Simulation summary

PET-MAD-S 1.6+D3(BJ) (machine-learned potential) gives PdPtSn2S8 (space group P-1) (+3.6% biaxial strain in the (100) plane) (remark: without LO-TO splitting) a top optical phonon of 329 cm⁻¹. PBEsol gives TiCu2Al (space group Fm-3m) (remark: without LO-TO splitting) a top optical phonon of 294 cm⁻¹. r²SCAN+rVV10 predicts that monoclinic Ba5Cd2O2Sb4 (space group #12) (remark: has imaginary modes; without LO-TO splitting) has a top optical phonon of 296 cm⁻¹. PET-OMAD-S (machine-learned potential) predicts that orthorhombic GeO4Ru (space group #65) (remark: without LO-TO splitting) has a top optical phonon of 735 cm⁻¹. PET-OMAD-S (machine-learned potential) predicts that tetragonal BCuHgSe4Zn (space group #82) (remark: without LO-TO splitting) has a top optical phonon of 565 cm⁻¹. r2SCAN predicts that L12 TiPt3 (space group Pm-3m) (remark: without LO-TO splitting) has a top optical phonon of 172 cm⁻¹. HSE06 gives orthorhombic CdPb2S3 (space group #71) (ε_biax = +4.5% in the (001) plane) (remark: without LO-TO splitting) a top optical phonon of 226 cm⁻¹. MACE-MPA-0 (machine-learned potential) predicts that rhombohedral LiN3 (space group #166) (remark: without LO-TO splitting) has a top optical phonon of 2245 cm⁻¹. Experimentally, LiN3 (C2/m) has a highest zone-centre phonon of 2092 cm⁻¹ (infrared-active asymmetric azide stretch). LDA predicts that A15 SnV3 (ε_biax = +1% in the (001) plane) (remark: without LO-TO splitting) has a top optical phonon of 276 cm⁻¹. r2SCAN predicts that Mg7Si2O8(OH)6 (space group P63) (remark: without LO-TO splitting) has a top optical phonon of 3655 cm⁻¹. CHGNet 0.3.0 (machine-learned potential) predicts that tetragonal FeOPdTe (space group #129) (remark: doubtful: it relaxed to a cell whose proportions differ from the given one's by over 8%; without LO-TO splitting) has a top optical phonon of 460 cm⁻¹. r2SCAN gives tetragonal AlCoCuSe4 (space group #91) (remark: without LO-TO splitting) a top optical phonon of 326 cm⁻¹. r2SCAN predicts that tetragonal Ba4Hf3O10 (space group #139) (remark: without LO-TO splitting) has a top optical phonon of 709 cm⁻¹. PET-OMAD-S+D3(BJ) (machine-learned potential) predicts that hexagonal CdKSb (space group #194) (remark: without LO-TO splitting) has a top optical phonon of 180 cm⁻¹. PBEsol gives tetragonal Cd2MgS3 (space group #119) (+1% [001] uniaxial strain) (remark: without LO-TO splitting) a top optical phonon of 349 cm⁻¹. r²SCAN+rVV10 predicts that CsCl-type BrRb (space group #221) (remark: without LO-TO splitting) has a top optical phonon of 86 cm⁻¹. Measurements on BrRb (Fm-3m) find a highest zone-centre phonon of 88 cm⁻¹ (film, far-infrared transmission).